Within DFT-r2SCAN, Ruddlesden-Popper Sr3Cr2O7 (I4/mmm) is found to have a largest atomic moment of 1.65 μB, a magnetisation of 0.00 T, a size of the spin polarisation at Fermi level of 0.0 % and a lead of parallel spins over the best other order of -25 meV per magnetic atom.
millerite (nickel(II) sulfide) was studied in DFT-r2SCAN, where its largest atomic moment equals 0.57 μB, its magnetisation equals 0.00 T, its size of the spin polarisation at Fermi level equals 0.0 % and its lead of parallel spins over the best other order equals -4.7 meV per magnetic atom. When NiS (B8, P63/mmc) is measured, the ordered moment is 1.5 μB (for Ni, 0 K).
CrO$_{6}$ReZn (P4$_{2}$nm) was studied in r2SCAN+rVV10, where its largest atomic moment equals 2.21 μB, its magnetisation equals 0.00 T and its lead of parallel spins over the best other order equals -28.3 meV per magnetic atom.
FePt$_{3}$V$_{2}$ (P4/nmm) was studied in DFT-r2SCAN, where its largest atomic moment equals 3.21 μB, its magnetisation equals 0.00 T and its size of the spin polarisation at Fermi level equals 0.0 %.
Within r2SCAN+U, Rb2LiFeF6 (Fm-3m) is found to have a largest atomic moment of 4.10 μB, a magnetisation of 0.00 T and a lead of parallel spins over the best other order of -1 meV per magnetic atom.
BiMn$_{2}$Na$_{5}$P$_{2}$ (Cmcm) was studied in r2SCAN+rVV10, where its largest atomic moment equals 3.69 μB, its magnetisation equals 0.00 T and its lead of parallel spins over the best other order equals -541 meV per magnetic atom.
Lu2Fe3Co (P63/mmc) was studied in DFT-r2SCAN, where its largest atomic moment equals 2.63 μB, its magnetisation equals 0.89 T, its size of the spin polarisation at Fermi level equals 7 % and its lead of parallel spins over the best other order equals 94 meV per magnetic atom.
Li3FeO4 (C2/m) was studied in r2SCAN+U, where its largest atomic moment equals 2.61 μB, its magnetisation equals 0.00 T and its lead of parallel spins over the best other order equals -2 meV per magnetic atom.
Within r2SCAN+U, K2AuMoF6 (P-3m1) is found to have a largest atomic moment of 1.71 μB, a magnetisation of 0.00 T and a lead of parallel spins over the best other order of -1 meV per magnetic atom.
Within DFT-r2SCAN, CuMoO$_{6}$Pb$_{2}$ (C2/c) is found to have a largest atomic moment of 0.63 μB, a magnetisation of 0.00 T and a lead of parallel spins over the best other order of -12 meV per magnetic atom.
Cl$_{4}$Cu$_{4}$Se (I-4) was studied in r2SCAN+rVV10 (remark: the magnetic order is undecided), where its largest atomic moment equals 0.19 μB, its magnetisation equals 0.08 T, its size of the spin polarisation at Fermi level equals 17 % and its lead of parallel spins over the best other order equals 2.5 meV per magnetic atom.
Within r2SCAN+U, Sr3Fe4O7 (Cmmm) is found to have a largest atomic moment of 3.37 μB, a magnetisation of 0.00 T and a lead of parallel spins over the best other order of -114 meV per magnetic atom.
BiClFeS$_{2}$ (Pnma) was studied in DFT-r2SCAN, where its largest atomic moment equals 3.43 μB, its magnetisation equals 0.00 T and its lead of parallel spins over the best other order equals -39 meV per magnetic atom.
Ni2Fe3F10 (C2/m) was studied in r2SCAN+U, where its largest atomic moment equals 3.47 μB, its magnetisation equals 0.00 T and its lead of parallel spins over the best other order equals -20 meV per magnetic atom.
Within DFT-PBE, GdMg4 (R-3m) is found to have a largest atomic moment of 7.21 μB, a magnetisation of 0.00 T, a size of the spin polarisation at Fermi level of 0.0 % and a lead of parallel spins over the best other order of -11 meV per magnetic atom.
Within r2SCAN+U, AlMoO$_{3}$ (P6$_{3}$/mmc) is found to have a largest atomic moment of 1.80 μB, a magnetisation of 0.00 T and a lead of parallel spins over the best other order of -77 meV per magnetic atom.
Within DFT-r2SCAN, Al$_{2}$CaY$_{2}$ (Pmmn) is found to have a largest atomic moment of 0.11 μB, a magnetisation of 0.01 T, a size of the spin polarisation at Fermi level of 17 % and a lead of parallel spins over the best other order of 29 meV per magnetic atom.
Within DFT-PBE, 3R-silver chromite is found to have a largest atomic moment of 2.31 μB, a magnetisation of 0.00 T and a lead of parallel spins over the best other order of -35 meV per magnetic atom.
PScZr (Pnma) was studied in DFT-r2SCAN (remark: the magnetic order is undecided), where its largest atomic moment equals 0.07 μB, its magnetisation equals 0.03 T, its size of the spin polarisation at Fermi level equals 30 % and its lead of parallel spins over the best other order equals 1 meV per magnetic atom.
GdInSe$_{2}$ (R-3m) was studied in r2SCAN+rVV10, where its largest atomic moment equals 7.00 μB, its magnetisation equals 0.00 T and its lead of parallel spins over the best other order equals -3 meV per magnetic atom.
Gd5Pd2Bi (I4/mcm) was studied in DFT-r2SCAN, where its largest atomic moment equals 7.39 μB, its magnetisation equals 2.13 T, its size of the spin polarisation at Fermi level equals 40 % and its lead of parallel spins over the best other order equals 22 meV per magnetic atom.
FeGaMn$_{3}$Se$_{6}$ (P6$_{3}$) was studied in DFT-r2SCAN, where its largest atomic moment equals 4.20 μB, its magnetisation equals 0.00 T and its lead of parallel spins over the best other order equals -186.5 meV per magnetic atom.
Within r2SCAN+rVV10, CoMn$_{3}$Si (P2$_{1}$3) (remark: the magnetic order is undecided) is found to have a largest atomic moment of 3.51 μB, a magnetisation of 0.65 T, a size of the spin polarisation at Fermi level of 30 % and a lead of parallel spins over the best other order of -70 meV per magnetic atom.
Within DFT-r2SCAN, BInMn$_{3}$ (Pm-3m) is found to have a largest atomic moment of 3.17 μB, a magnetisation of 1.64 T, a size of the spin polarisation at Fermi level of 24 % and a lead of parallel spins over the best other order of 64 meV per magnetic atom.
CrSeBr (I41md) was studied in DFT-r2SCAN, where its largest atomic moment equals 2.98 μB and its magnetisation equals 0.49 T.
Within DFT-r2SCAN, CoLa$_{3}$Sb$_{4}$Te$_{2}$ (P2$_{1}$/m) (remark: the magnetic order is undecided) is found to have a largest atomic moment of 1.32 μB, a magnetisation of 0.05 T, a size of the spin polarisation at Fermi level of 16 % and a lead of parallel spins over the best other order of 0.0 meV per magnetic atom.
NaOsO3 (Im-3) was studied in DFT-r2SCAN, where its largest atomic moment equals 1.04 μB, its magnetisation equals 0.00 T and its lead of parallel spins over the best other order equals -198 meV per magnetic atom. In experiments on NaOsO3 (perovskite, Pnma), the ordered moment is 1 μB (for Os).
Within DFT-r2SCAN, TiCoH3 (Cmcm) is found to have a largest atomic moment of 1.00 μB, a magnetisation of 0.00 T, a size of the spin polarisation at Fermi level of 0.0 % and a lead of parallel spins over the best other order of -27.7 meV per magnetic atom.
Within r2SCAN+U, LaCrO3 (R-3c) is found to have a largest atomic moment of 2.36 μB, a magnetisation of 0.00 T and a lead of parallel spins over the best other order of -68 meV per magnetic atom. Measurements on LaCrO3 (Pnma) find an ordered moment of 2.8 μB (powder, for Cr, neutron diffraction).
Within DFT-r2SCAN, Ba$_{3}$Co$_{2}$Gd$_{2}$O$_{10}$ (P321) is found to have a largest atomic moment of 6.80 μB, a magnetisation of 0.00 T and a lead of parallel spins over the best other order of -347 meV per magnetic atom.
Within DFT-r2SCAN, BeRh$_{3}$ (P4/mmm) (remark: the magnetic order is undecided) is found to have a largest atomic moment of 0.17 μB and a size of the spin polarisation at Fermi level of 11 %.
Within DFT-r2SCAN, F$_{6}$MnNb (P-1) is found to have a largest atomic moment of 4.21 μB and a magnetisation of 0.00 T.